r²SCAN gives Sr3IrZn [#59] an energy above the ground-state hull of 74 meV/atom, a cohesive energy Ec of 3.01 eV/atom, a total density of states (TDOS) at EF of 0.57 per eV per atom, a band-structure Sommerfeld coefficient γ_band of 6.75 mJ/(mol K²), a density of 5.41 g/cm3 and a SOC-corrected formation energy of -0.195 eV/atom.

r²SCAN predicts that Pd8In2Bi [#123] has an energy above the ground-state hull of 13 meV/atom, a cohesive energy Ec of 4.06 eV/atom, a total density of states (TDOS) at EF of 0.25 per eV per atom, a band-structure Sommerfeld coefficient γ_band of 6.4 mJ/(mol K²), a density of 11.32 g/cm3 and a SOC-corrected formation energy of -0.413 eV/atom.

r²SCAN gives ScPd2Ga2Sn [#164] an energy above the ground-state hull of 117 meV/atom, a cohesive energy Ec of 4.11 eV/atom, a total density of states (TDOS) at EF of 0.45 per eV per atom, a band-structure Sommerfeld coefficient γ_band of 6.30 mJ/(mol K²), a density of 8.17 g/cm3 and a SOC-corrected formation energy of -0.582 eV/atom.

r²SCAN gives Ni4Pd3Pt [I4/mmm] an energy above the ground-state hull of 47 meV/atom, a cohesive energy Ec of 4.58 eV/atom, a total density of states (TDOS) at EF of 1.22 per eV per atom, a band-structure Sommerfeld coefficient γ_band of 23.04 mJ/(mol K²), a density of 12 g/cm3 and a SOC-corrected formation energy of -0.006 eV/atom.

r²SCAN gives CaPtCd2 [Pnma] an energy above the ground-state hull of 7 meV/atom, a cohesive energy Ec of 3.10 eV/atom, a total density of states (TDOS) at EF of 0.46 per eV per atom, a band-structure Sommerfeld coefficient γ_band of 4.32 mJ/(mol K²), a density of 8.53 g/cm3 and a SOC-corrected formation energy of -0.600 eV/atom.

r²SCAN gives Sr2Au4Sn3Bi [#115] an energy above the ground-state hull of 14 meV/atom, a cohesive energy Ec of 3.49 eV/atom, a total density of states (TDOS) at EF of 0.38 per eV per atom, a band-structure Sommerfeld coefficient γ_band of 9.1 mJ/(mol K²), a density of 9.78 g/cm3 and a SOC-corrected formation energy of -0.558 eV/atom.

r2SCAN+rVV10 predicts that MoTe2 [#11] has an energy above the ground-state hull of 15 meV/atom, a cohesive energy Ec of 3.96 eV/atom, a total density of states (TDOS) at EF of 0.21 per eV per atom, a band-structure Sommerfeld coefficient γ_band of 1.50 mJ/(mol K²), a density of 7.46 g/cm3 and a SOC-corrected formation energy of -0.287 eV/atom. As measured, it has a density of 7.67 g/cm³ (β, monoclinic) and a formation enthalpy of -84 kJ/mol (powder, 298.15 K, quoted from O'Hare and Hope). As measured, MoTe2 (P63/mmc) has a cohesive energy of 4.05 eV per atom (heats of formation).

r2SCAN+rVV10 predicts that La2PBr2 [#164] has an energy above the ground-state hull of 0.0 meV/atom, a cohesive energy Ec of 5.07 eV/atom, a total density of states (TDOS) at EF of 0.33 per eV per atom, a band-structure Sommerfeld coefficient γ_band of 3.95 mJ/(mol K²) and a density of 4.95 g/cm3.

r²SCAN predicts that ScAu2Ga [#194] has an energy above the ground-state hull of 37 meV/atom, a cohesive energy Ec of 4.09 eV/atom, a total density of states (TDOS) at EF of 0.52 per eV per atom, a band-structure Sommerfeld coefficient γ_band of 4.92 mJ/(mol K²), a density of 11.46 g/cm3 and a SOC-corrected formation energy of -0.687 eV/atom.

r²SCAN gives LaIrPF [#129] an energy above the ground-state hull of 32 meV/atom, a cohesive energy Ec of 6.12 eV/atom, a total density of states (TDOS) at EF of 0.08 per eV per atom, a band-structure Sommerfeld coefficient γ_band of 0.80 mJ/(mol K²), a density of 9.32 g/cm3 and a SOC-corrected formation energy of -2.285 eV/atom.

r2SCAN+rVV10 gives Y8PTe4S3 [#166] an energy above the ground-state hull of 23 meV/atom, a cohesive energy Ec of 5.52 eV/atom, a total density of states (TDOS) at EF of 0.26 per eV per atom, a band-structure Sommerfeld coefficient γ_band of 9.8 mJ/(mol K²), a density of 5.60 g/cm3 and a SOC-corrected formation energy of -1.918 eV/atom.

r²SCAN predicts that Sc3AsS2 [#71] has an energy above the ground-state hull of 7 meV/atom, a cohesive energy Ec of 5.43 eV/atom, a total density of states (TDOS) at EF of 0.46 per eV per atom, a band-structure Sommerfeld coefficient γ_band of 6.54 mJ/(mol K²) and a density of 4.07 g/cm3.

r²SCAN predicts that V2MoPd9 [P4/mmm] has an energy above the ground-state hull of 38 meV/atom, a cohesive energy Ec of 4.50 eV/atom, a total density of states (TDOS) at EF of 0.66 per eV per atom, a band-structure Sommerfeld coefficient γ_band of 18.8 mJ/(mol K²) and a density of 10.81 g/cm3.

r²SCAN gives TiRh2Pt [#123] an energy above the ground-state hull of 0.0 meV/atom, a cohesive energy Ec of 6.13 eV/atom, a total density of states (TDOS) at EF of 0.52 per eV per atom, a band-structure Sommerfeld coefficient γ_band of 4.92 mJ/(mol K²), a density of 13.08 g/cm3 and a SOC-corrected formation energy of -0.814 eV/atom.

r²SCAN predicts that Nb4Sn3 [#139] has an energy above the ground-state hull of 42 meV/atom, a cohesive energy Ec of 5.22 eV/atom, a total density of states (TDOS) at EF of 0.67 per eV per atom, a band-structure Sommerfeld coefficient γ_band of 10.99 mJ/(mol K²), a density of 8.80 g/cm3 and a SOC-corrected formation energy of -0.146 eV/atom.

r²SCAN gives NbIr4Zn3 [P4/mmm] an energy above the ground-state hull of 50 meV/atom, a cohesive energy Ec of 5.35 eV/atom, a total density of states (TDOS) at EF of 0.21 per eV per atom, a band-structure Sommerfeld coefficient γ_band of 3.84 mJ/(mol K²), a density of 15.5 g/cm3 and a SOC-corrected formation energy of -0.411 eV/atom.